Simulation summary

Within r2SCAN, ZnCuPt2 [I4/mmm, no. 139] is found to have a V/N of 13.8 Å^3/atom.
Within PET-MAD-S 1.6 (machine-learned potential), Pd4S [P-421c, no. 114] is found to have a V/N of 15.0 Å^3/atom.
face-centered cubic Pd was studied in PBE, where its V/N equals 15.5 Å^3/atom. As measured, it has a volume of 14.71 Å³/atom (diffraction).
Within GFN1-xTB (tight binding), ordered In0.5Al0.5P [P3m1, no. 156] is found to have a V/N of 23.8 Å^3/atom.